Task: estimate the r²SCAN result for TmCuAs2 (P4/nmm, #129).
Answer: CIELAB lightness 73, colour parameter a* 3, b* coordinate in CIELAB colour space 8 and chroma in the CIE L*a*b* colour space 9

Q: What does r2SCAN+rVV10 give for C8H8ClNO2 (P2_1, #4)?
A: The average volume per atom is 10 A^3/atom.
In the lab, it shows a volume of 10.68 Å³/atom (293 K, diffraction).

Q: What does r2SCAN+rVV10 give for Cs5SiAs3 (Pnma)?
A: The energy above hull (E_hull) is 0.0 meV/atom, the cohesive energy Ec is 2.62 eV/atom and the calculated density is 4.47 g cm⁻³.

Task: estimate the r2SCAN+rVV10 result for NaCu2TeCl8 (P-1, #2).
Answer: me* (3° from [111]) 1.3 m0 and electron effective mass me* (12° off the b-axis) 8.1 m0

Q: What does r2SCAN+rVV10 give for LiBa2AlS4 (P2_1/m, #11)?
A: The me* is 0.50 m0.

Task: estimate the r²SCAN result for FeCo3Al2 (P-3m1).
Answer: rigidity modulus 118 GPa and modulus of elasticity in tension 294 GPa

Q: What does rev-vdW-DF2 give for Ta substituting for Zr (14-fold site) in Zr6CoGa2 (P-62m) (16.7% Ta)?
A: The electronic DOS in a window of about ±0.4 eV centered on the Fermi energy is 1.042 states/eV per atom.

Task: estimate the r²SCAN result for UCr4C4 (I4/m, #87).
Answer: electronic DOS in a window of about ±0.2 eV centered on the Fermi energy 0.967 states/eV per atom, isotropic shear modulus μ (Hill approximation) 121.7 GPa, Young's modulus E in the Hill approximation 312.0 GPa, elastic modulus C11 416.8 GPa, elastic modulus C12 176.0 GPa and elastic modulus C13 151.0 GPa

Task: estimate the r2SCAN + spin-orbit coupling result for C7H9AgF4O4S2 (P-1, #2).
Answer: r²SCAN bandgap including SOC 3.22 eV

Q: What does r²SCAN give for AmPt (Cmcm, #63)?
A: The ρλ along the worst axis is 21.7 ×10⁻¹⁶ Ω m² and the degree of transport spin polarisation is -46 %.

Task: estimate the r2SCAN + spin-orbit coupling result for electron carriers in La2CrO6 (C2/c, #15) (remark: The electrons are so heavy that they may hop rather than move in bands, which the calculation assumes).
Answer: max. power factor/τ (T = 600 K) 11 ×10¹⁰ W/(m K² s) and max. power factor/τ (T = 900 K) 11 ×10¹⁰ W/(m K² s)

Q: What does r²SCAN give for Rb3IrH6 (Fm-3m, #225)?
A: The energy above hull (E_hull) is 0.0 meV/atom, the cohesive energy Ec is 2.78 eV/atom, the calculated density is 4.62 g cm⁻³ and the formation enthalpy with spin-orbit coupling is -0.443 eV/atom.

Q: What does HSE06 give for Y4Ni3FeO12 (P-1, #2)?
A: The calculated energy gap for one spin direction is 3.69 eV.

Q: What does r2SCAN+U give for CsCuGaF6 (Imma, #74)?
A: The zz component of the Cs electric-field-gradient tensor in its principal axis system is 3.54 ×10²¹ V/m², the (Vxx − Vyy)/Vzz at the Cs site is 0.27, the magnitude of the Cs quadrupole coupling constant is 0.294 MHz, the highest NQR transition frequency for Cs is 0.062 MHz, the zz component of the Cu electric-field-gradient tensor in its principal axis system is 29.6 ×10²¹ V/m² and the (Vxx − Vyy)/Vzz at the Cu site is 0.04.

Q: What does PBEsol give for AcCuTeO6 (P312, #149)?
A: The softest optical mode frequency at q = 0 (negative if unstable) is 99.98 cm⁻¹.

Task: estimate the r2SCAN+rVV10 result for GaHTe (Cm, #8).
Answer: average volume per atom 26 A^3/atom

Task: estimate the r²SCAN result for VMoFe2 (P4/mmm).
Answer: unscreened plasma energy of the conduction electrons 4.86 eV, minimum principal-axis bare plasma energy ħω_p,min 4.36 eV, energy of the lowest plasmon mode 9.48 eV, −Re(ε)/Im(ε) at a wavelength of 633 nm 0.13, fraction of incident sunlight absorbed by an opaque specimen 39 % and luminous transmittance T_lum for a 10 nm thin film 22 %

Q: What does r²SCAN give for SrPdSn2 (Cmcm)?
A: The plasma frequency is 4.60 eV, the root mean square (RMS) electron velocity on the Fermi surface is 7.27 ×10⁵ m/s, the electrical resistivity times electron MFP is 17.4 ×10⁻¹⁶ Ω m², the ωp,min is 3.56 eV, the maximum plasma frequency is 5.28 eV and the ρ0λ along the best axis is 13.1 ×10⁻¹⁶ Ω m².

Q: What does r²SCAN give for the (001) surface of Fe2CoSn3 (Cmmm)?
A: The WF is 4.6 eV.

Task: estimate the r²SCAN result for La2ScGa (P2_1/m, #11).
Answer: magnitude of the Ga quadrupole coupling constant 6.88 MHz and highest NQR transition frequency for Ga 3.47 MHz

Task: estimate the HSE06 result for wolframite-type iron tungstate.
Answer: largest absolute integrated magnetization in any Fe atomic sphere 3.46 Bohr magnetons
Experimentally, it has an ordered moment of 4.75 μB (for Fe, at 30 K, by neutron diffraction, on a powder).

Task: estimate the r²SCAN result for BiCuSnS4 (Imma, #74) (300 K).
Answer: size of cubic forces relative to harmonic forces in per cent for classical thermal motion 20, four-phonon scattering as a percentage of all scattering of heat-carrying phonons 11 and coherences' conductivity κC as a percentage of total lattice thermal conductivity 16

Task: estimate the rev-vdW-DF2 result for GaAl6P4As3 (R3m, #160) ((11-20) biaxial strain, ε∥ = +2%, ε⊥ = 0).
Answer: calculated Eg (direct) 1.338 eV

Task: estimate the HSE06 result for the (100) SrAgZnSi2 surface (I-4m2, #119) (thickness t = 4.3 Å) (remark: doubtful).
Answer: electronic DOS in a window of about ±0.2 eV centered on the Fermi energy 0.275 states/eV per atom